Computed values

[PET-OMAD-S (machine-learned potential)] BeAl2Rh3 in P-3m1, #164: mean linear thermal expansion coefficient at 300 K = 9.379 10⁻⁶/K, mean Grüneisen parameter at 300 K = 1.837, heat capacity at constant pressure at 300 K = 133.62 J/(mol K), entropy at 298.15 K = 147.36 J/(mol K)
[PBEsol] rock-salt scandium nitride (ScN): mean linear thermal expansion coefficient at 300 K = 7.640 10⁻⁶/K, mean Grüneisen parameter at 300 K = 1.752, heat capacity at constant pressure at 300 K = 38.18 J/(mol K), entropy at 298.15 K = 29.92 J/(mol K) [lab value: linear thermal expansion coefficient 8.4 10⁻⁶/K (face-centred cubic, 293 to 1343 K), heat capacity 37 J/(mol K), standard entropy 7.1 cal/(mol K) (298 K)]
[PET-OMAD-S (machine-learned potential)] Ta (tantalum) in Im-3m, #229: mean linear thermal expansion coefficient at 300 K = 7.862 10⁻⁶/K, mean Grüneisen parameter at 300 K = 1.829, heat capacity at constant pressure at 300 K = 24.65 J/(mol K), entropy at 298.15 K = 43.27 J/(mol K) [lab value: linear thermal expansion coefficient 6.5 10⁻⁶/K (300 K, experiment column), Grüneisen parameter 1.75 (from cV/beta extrapolated to 0 K), heat capacity 25.36 J/(mol K) (bcc, 298 K), standard entropy 41.5 J/(mol K) (298 K)]
[PET-OMAD-S (machine-learned potential)] rock-salt zinc oxide (ZnO), P = 12 GPa: mean linear thermal expansion coefficient at 300 K = 7.330 10⁻⁶/K, mean Grüneisen parameter at 300 K = 1.383, heat capacity at constant pressure at 300 K = 42.26 J/(mol K), entropy at 298.15 K = 43.86 J/(mol K) [lab value: ZnO (Fm-3m): linear thermal expansion coefficient 15.9 10⁻⁶/K (nanostructure, 298 K, X-ray powder diffraction); ZnO (P63mc) at ambient pressure: Grüneisen parameter 0.64 (298 K); ZnO (hexagonal, P63mc) at ambient pressure: heat capacity 40.2 J/(mol K) (single crystal), standard entropy 44 J/(mol K)]
[PET-OMAD-S (machine-learned potential)] NiRu2Al3 in P-3m1: mean linear thermal expansion coefficient at 300 K = 8.762 10⁻⁶/K, mean Grüneisen parameter at 300 K = 1.750, heat capacity at constant pressure at 300 K = 133.32 J/(mol K), entropy at 298.15 K = 141.84 J/(mol K)
[PBEsol] Cr3Si-type Nb3Sb: mean linear thermal expansion coefficient at 300 K = 6.889 10⁻⁶/K, mean Grüneisen parameter at 300 K = 1.763, heat capacity at constant pressure at 300 K = 96.52 J/(mol K), entropy at 298.15 K = 126.36 J/(mol K) [lab value: Nb0.75Sb0.25 (alloy, Pm-3n): heat capacity 24.45 J/(mol K) (300 K, heat-pulse calorimetry)]
[PET-OMAD-S (machine-learned potential)] c-boron nitride (BN), P = 5 GPa: mean linear thermal expansion coefficient at 300 K = 1.667 10⁻⁶/K, mean Grüneisen parameter at 300 K = 0.802, heat capacity at constant pressure at 300 K = 16.692 J/(mol K), entropy at 298.15 K = 7.102 J/(mol K) [lab value: BN (cubic (zincblende), F-43m) at ambient pressure: heat capacity 16.28 J/(mol K) (300 K); BN (phase not stated) at ambient pressure: standard entropy 14.32 J/(mol K) (298 K); BN (zinc blende, F-43m) at ambient pressure: linear thermal expansion coefficient 1.2 10⁻⁶/K (300 K)]
[PET-OMAD-S (machine-learned potential)] SrAlSiH in P3m1, #156: mean linear thermal expansion coefficient at 300 K = 15.44 10⁻⁶/K, mean Grüneisen parameter at 300 K = 1.317, heat capacity at constant pressure at 300 K = 74.64 J/(mol K), entropy at 298.15 K = 89.92 J/(mol K)
[PBEsol] Pt (platinum): mean linear thermal expansion coefficient at 300 K = 8.148 10⁻⁶/K, mean Grüneisen parameter at 300 K = 2.553, heat capacity at constant pressure at 300 K = 25.75 J/(mol K), entropy at 298.15 K = 40.44 J/(mol K) [lab value: linear thermal expansion coefficient 9 10⁻⁶/K (fcc, 293 K), Grüneisen parameter 2.54 (fcc), heat capacity 26.1 J/(mol K) (fcc, 293 K), standard entropy 41.8 J/(mol K) (fcc, 298 K)]
[PET-OMAD-S (machine-learned potential)] zinc-blende ZnS in F-43m, at 10 GPa: mean linear thermal expansion coefficient at 300 K = 1.496 10⁻⁶/K, mean Grüneisen parameter at 300 K = 0.259, heat capacity at constant pressure at 300 K = 43.54 J/(mol K), entropy at 298.15 K = 56.44 J/(mol K) [lab value: ZnS (F-43m) at ambient pressure: standard entropy 57.7 J/(mol K) (298 K, more stable of two crystalline forms); ZnS (sphalerite, F-43m) at ambient pressure: heat capacity 46.12 J/(mol K); ZnS (zincblende, F-43m) at ambient pressure: linear thermal expansion coefficient 6.2 10⁻⁶/K (300 K), Grüneisen parameter -0.14 (low-temperature limit, from thermal expansion)]
[PBEsol] HfGe3O8 in Immm, #71: mean linear thermal expansion coefficient at 300 K = 4.415 10⁻⁶/K, mean Grüneisen parameter at 300 K = 0.981, heat capacity at constant pressure at 300 K = 218.9 J/(mol K), entropy at 298.15 K = 200.9 J/(mol K)
[PET-OMAD-S (machine-learned potential)] Zn4SeS3 in P-43m: mean linear thermal expansion coefficient at 300 K = 6.743 10⁻⁶/K, mean Grüneisen parameter at 300 K = 0.769, heat capacity at constant pressure at 300 K = 183.44 J/(mol K), entropy at 298.15 K = 249.04 J/(mol K)
[PBE] NaH (sodium hydride) in Fm-3m, #225, P = 3 GPa: mean linear thermal expansion coefficient at 300 K = 22.85 10⁻⁶/K, mean Grüneisen parameter at 300 K = 1.107, heat capacity at constant pressure at 300 K = 33.08 J/(mol K), entropy at 298.15 K = 34.82 J/(mol K) [lab value: NaH (Fm-3m) at ambient pressure: linear thermal expansion coefficient 64 10⁻⁶/K (295 K, quoted from Handbook of Physical Quantities), heat capacity 36.39 J/(mol K) (298 K), standard entropy 40.02 J/(mol K) (298 K)]
[PET-OMAD-S (machine-learned potential)] ordered AlSb0.75As0.25 in P-43m, #215: mean linear thermal expansion coefficient at 300 K = 4.106 10⁻⁶/K, mean Grüneisen parameter at 300 K = 0.491, heat capacity at constant pressure at 300 K = 45.36 J/(mol K), entropy at 298.15 K = 63.64 J/(mol K)
[PBEsol] antifluorite potassium selenide (K2Se): mean linear thermal expansion coefficient at 300 K = 27.41 10⁻⁶/K, mean Grüneisen parameter at 300 K = 1.307, heat capacity at constant pressure at 300 K = 75.57 J/(mol K), entropy at 298.15 K = 133.02 J/(mol K)
[PBEsol] ordered CaSe0.25S0.75 in Pm-3m, #221: mean linear thermal expansion coefficient at 300 K = 14.02 10⁻⁶/K, mean Grüneisen parameter at 300 K = 1.487, heat capacity at constant pressure at 300 K = 47.34 J/(mol K), entropy at 298.15 K = 59.54 J/(mol K)
[PBEsol] AlB2-type scandium diboride (ScB2): mean linear thermal expansion coefficient at 300 K = 5.651 10⁻⁶/K, mean Grüneisen parameter at 300 K = 1.241, heat capacity at constant pressure at 300 K = 48.78 J/(mol K), entropy at 298.15 K = 33.09 J/(mol K) [lab value: linear thermal expansion coefficient 7.1 10⁻⁶/K (293 to 873 K, average over directions)]
[PET-OMAD-S (machine-learned potential)] ordered Zn0.5Cd0.5CO3 in R-3, #148: mean linear thermal expansion coefficient at 300 K = 9.968 10⁻⁶/K, mean Grüneisen parameter at 300 K = 1.240, heat capacity at constant pressure at 300 K = 81.40 J/(mol K), entropy at 298.15 K = 90.80 J/(mol K)
[PBEsol] B2 TiRu in Pm-3m, #221: mean linear thermal expansion coefficient at 300 K = 6.347 10⁻⁶/K, mean Grüneisen parameter at 300 K = 1.660, heat capacity at constant pressure at 300 K = 46.18 J/(mol K), entropy at 298.15 K = 52.14 J/(mol K)
[PBEsol] B1 lithium hydride (LiH) (remark: doubtful): mean linear thermal expansion coefficient at 300 K = 27.13 10⁻⁶/K, mean Grüneisen parameter at 300 K = 1.087, heat capacity at constant pressure at 300 K = 27.36 J/(mol K), entropy at 298.15 K = 18.026 J/(mol K) [lab value: linear thermal expansion coefficient 36.5 10⁻⁶/K (300 K, quoted in Table 2), heat capacity 27.78 J/(mol K) (295.5 K), standard entropy 20 J/(mol K) (cubic)]
[PBEsol] CsCl-type LuHg: mean linear thermal expansion coefficient at 300 K = 13.12 10⁻⁶/K, mean Grüneisen parameter at 300 K = 1.788, heat capacity at constant pressure at 300 K = 51.38 J/(mol K), entropy at 298.15 K = 106.22 J/(mol K)
[PBEsol] CsCl-type ZrRu: mean linear thermal expansion coefficient at 300 K = 6.414 10⁻⁶/K, mean Grüneisen parameter at 300 K = 1.644, heat capacity at constant pressure at 300 K = 47.92 J/(mol K), entropy at 298.15 K = 63.34 J/(mol K)
[PET-OMAD-S (machine-learned potential)] NaI (sodium iodide) in Fm-3m, #225: mean linear thermal expansion coefficient at 300 K = 44.03 10⁻⁶/K, mean Grüneisen parameter at 300 K = 1.677, heat capacity at constant pressure at 300 K = 52.26 J/(mol K), entropy at 298.15 K = 99.12 J/(mol K) [lab value: linear thermal expansion coefficient 48 10⁻⁶/K (NaCl type), Grüneisen parameter 1.74, heat capacity 52.1 J/(mol K) (298 K), standard entropy 98.5 J/(mol K) (298 K)]
[PBE] rock-salt hafnium carbide (HfC) in Fm-3m, #225: mean linear thermal expansion coefficient at 300 K = 5.699 10⁻⁶/K, mean Grüneisen parameter at 300 K = 1.624, heat capacity at constant pressure at 300 K = 38.52 J/(mol K), entropy at 298.15 K = 40.52 J/(mol K) [lab value: linear thermal expansion coefficient 6.6 10⁻⁶/K (B1 (NaCl), MC_x), heat capacity 36.2 J/(mol K) (ceramic), standard entropy 40.1 J/(mol K) (298 K)]